DFT results

formula  symmetry  case  experimental value  method  remark  result
monoclinic aluminium niobate  -  -  thermal conductivity = 2 W/(m K) (polycrystal, 90.6% dense, 298 K, laser flash with DSC heat capacity)  r2SCAN  -  lowest optical phonon at the zone centre (negative if imaginary) 124.9 cm⁻¹; mean lattice thermal conductivity at 300 K 16.64 W/(m K); mean lattice thermal conductivity at 300 K with a single isotope of each element 16.65 W/(m K)
monoclinic C₂₀H₁₇N₃  P2₁  -  -  r²SCAN + spin-orbit coupling  -  valence spin splitting 0.00 meV; conduction spin splitting 0.00 meV
orthorhombic CsCuZnSe₂  Cmme  -  -  r²SCAN+rVV10 shifted to the HSE06 gap  -  onset of direct absorption at 1 per μm 3.37 eV; computed onset above band gap 0.33 eV; onset of direct absorption at 10 per μm 3.94 eV; direct absorption at 589 nm 0.00 per μm; efficiency of an ideal solar cell 0.5 μm thick by direct absorption 1.8 %
rhombohedral ScSb₃Te₆  R3̄m  -  -  r²SCAN+rVV10  -  highest phonon frequency 215 cm-1; mean phonon frequency 100 cm-1; Debye temperature of the mean phonon frequency 192 K; widest phonon gap 12 cm-1; zero point energy 18.6 meV/atom; isochoric specific heat at 298 K 0.207 J/(g K)
tetragonal CaWO₄ (calcium tungsten oxide)  I4₁/amd  -  -  r2SCAN  -  computed band gap 4.92 eV
Ga8Al7SbAs16  I-42m  -  -  HSE06  -  density 4.55 g/cm³
trigonal YAgTe₂  P3̄m1  -  -  WC  -  volume 27.4 Å³ per atom
triclinic NaMg₂(SO₃)₂(OH)·H₂O  P1̄  -  -  r²SCAN+rVV10  -  elastic constant (C44) 20.4 GPa; elastic constant (C55) 29.3 GPa; elastic constant (C66) 30.8 GPa; elastic constant (C14) -10.6 GPa; elastic constant (C15) 5.1 GPa; elastic constant (C16) 8.8 GPa
MgMoRu2  Fm-3m  -  -  r2SCAN  -  states at the Fermi level 0.16 per eV per atom
monoclinic SbNS  P2₁/c  -  -  r²SCAN+rVV10 shifted to the HSE06 gap  -  refractive index at long wavelengths 2.33; electronic permittivity 5.42; refractive index at 589 nm 2.60; birefringence at long wavelengths 0.361; birefringence at 589 nm 0.597; onset of direct absorption at 1 per μm 2.35 eV
rhombohedral Zr₃SbSe₈  R3̄m  -  -  r²SCAN+rVV10  -  volume 26.7 Å³ per atom
tetragonal K₂PaBr₂Cl₄  I4/mmm  -  -  r²SCAN+rVV10  -  energy above hull 39 meV/atom; cohesive energy 4.03 eV/atom; density 3.56 g/cm³; formation energy with spin-orbit coupling -2.143 eV/atom
rhombohedral Sc₃Hf₅P₈  R3̄m  substitutional Cl on the P site (ClP) (next to 4 Hf and 2 Sc), dopant: Cl, 6.25%  -  HISS  -  density of states within about 0.4 eV of the Fermi level 0.268 states/eV per atom
Li2Sr6Cr2ON8  P-1  holes  -  r²SCAN + spin-orbit coupling  -  highest power factor over relaxation time (300 K) 14 ×10¹⁰ W/(m K² s); highest power factor over relaxation time (600 K) 19 ×10¹⁰ W/(m K² s); highest power factor over relaxation time (900 K) 21 ×10¹⁰ W/(m K² s)
BaSrTl2I6  R3  +1.5% uniaxial strain along [0001]  -  r2SCAN  -  mean transverse strain -0.574 %
orthorhombic CsTmZnTe₃  Cmcm  missing Te atom (VTe), 8f (0, 0.38, 0.55)  -  HSE06  further charges may be stable; 4f levels left out  transition level above valence band (+2/0) 0.77 eV; transition level below conduction band (+2/0) 1.32 eV
tetragonal Li₂MnCl₄  I4̄  uud state  -  PBEsol+SOC  -  largest spin moment on one atom 4.334 μB; largest orbital moment on one atom, in size 0.004 μB; energy relative to the parallel start -1.126 meV per Mn atom
triclinic RbMn(SeO₄)₂  P1̄  -  -  r²SCAN shifted to the HSE06 gap  -  onset of direct absorption at 1 per μm 3.16 eV; computed onset above band gap 0.00 eV; onset of direct absorption at 10 per μm 3.20 eV; direct absorption at 589 nm 0.00 per μm; efficiency of an ideal solar cell 0.5 μm thick by direct absorption 2.0 %
ZnAl2Se2S2  C2  -  -  r2SCAN  -  bulk over shear modulus 1.65; longitudinal sound speed 4.93 km/s; transverse sound speed 2.86 km/s; mean sound speed 3.17 km/s; Debye temperature 334 K; minimum lattice thermal conductivity 0.74 W/(m K)
trigonal Li₃TbBi₂  P3̄m1  p-type conduction  -  HSE06  -  Seebeck coefficient at 900 K (doping 1e+18 per cm³) -1 μV/K; Seebeck coefficient at 900 K (doping 1e+19 per cm³) 16 μV/K; Seebeck coefficient at 900 K (doping 1e+20 per cm³) 93 μV/K
tetragonal CrRu₃Si₂  P4/mmm  -  -  r2SCAN  -  permittivity at 633 nm (ε1) 8.0; permittivity at 633 nm (ε2) 27
tetragonal Sr₂MgMoO₆ (strontium magnesium molybdate)  I4/m  Mg-on-Sr antisite (MgSr), under the most favorable growth conditions for the defect  -  r²SCAN with HSE06 band edges  -  formation energy with Fermi level at valence band top (charge +2) 0.58 eV; formation energy with Fermi level at valence band top (charge 0) 2.15 eV
cubic ScRhPtCu  F4̄3m  -  -  r2SCAN  -  interband ε2 (3 eV) 13; interband ε2 (5 eV) 10
tetragonal AlBN₂  P4̄m2  at a pressure of 6 GPa  -  SCAN  -  computed smallest direct gap 3.666 eV